- C8H9F8N4NiP (C2/c): r2SCAN+rVV10 cell volume per atom 9.2 Å³ per atom
- YbPt5 (P6/mmm), uniaxial strain ε = +2.4% along [0001]: TPSS cell volume per atom 18.2 Å³ per atom
- LaYMn4Si4 (Cmmm): r²SCAN cell volume per atom 16.6 Å³ per atom
- K4Na4Tl3InAl4F24 (P-43m): r2SCAN+rVV10 cell volume per atom 13.5 Å³ per atom
- ordered Mg0.6Zn0.3Cd0.1 (Cm): PET-MAD-S 1.6 (machine-learned potential) cell volume per atom 19.9 Å³ per atom
- Ga2In5As2Sb5 (R3m), at 1.5 GPa: GGA-PBEsol cell volume per atom 30.2 Å³ per atom
- Ba2TiTaO6 (Fm-3m), at 3 GPa: GGA-PBEsol cell volume per atom 12.9 Å³ per atom
- ordered Rb0.5KNa0.5Mg3SnO6 (Cmcm): r2SCAN+rVV10 cell volume per atom 11.6 Å³ per atom
- SrCa2Zn2Ga2 (R-3m): r²SCAN cell volume per atom 25.6 Å³ per atom
- ordered W0.5Mo0.5Pt (Cmmm): GGA-PBEsol cell volume per atom 15.0 Å³ per atom
- Cd(VO)2(PO4)2 (P2_1/c): r2SCAN+U cell volume per atom 11.8 Å³ per atom [measured: volume = 11.81 Å³/atom (diffraction)]
- Cu9Be4AuSi4B2S20 (I-4): r²SCAN cell volume per atom 16.3 Å³ per atom
- PbGeS3 (P2_1/c): r2SCAN+rVV10 cell volume per atom 24.9 Å³ per atom
- CaFeBN (P4/nmm): r²SCAN cell volume per atom 12.1 Å³ per atom
- Ag4V2O7 (Pbca): DFT-LDA (remark: it relaxed far from the starting structure) cell volume per atom 12.7 Å³ per atom
- ordered Ge0.75Si0.25O2 (Cmmm): rigid-ion Morse (force field) cell volume per atom 9.1 Å³ per atom
- Cs2AgF3 (C2/c): r²SCAN cell volume per atom 24.6 Å³ per atom
- Ca3STe2 (I4/mmm): PBEsol+D3(BJ) cell volume per atom 27.1 Å³ per atom
- Y4AgZn (P4/mmm): HSE cell volume per atom 27.5 Å³ per atom
- Ta3Nb4Rh6 (R-3m): r²SCAN cell volume per atom 16.1 Å³ per atom
- GaCrF4 (C2/c): r2SCAN+U cell volume per atom 13.4 Å³ per atom
- Ba2CuFe2F14 (C2/c): r2SCAN+U cell volume per atom 14.3 Å³ per atom
- ordered Sn0.5Ge0.5 (Pmma): r²SCAN cell volume per atom 28.9 Å³ per atom
- HfAuIn (F-43m): GGA-PBEsol cell volume per atom 21.8 Å³ per atom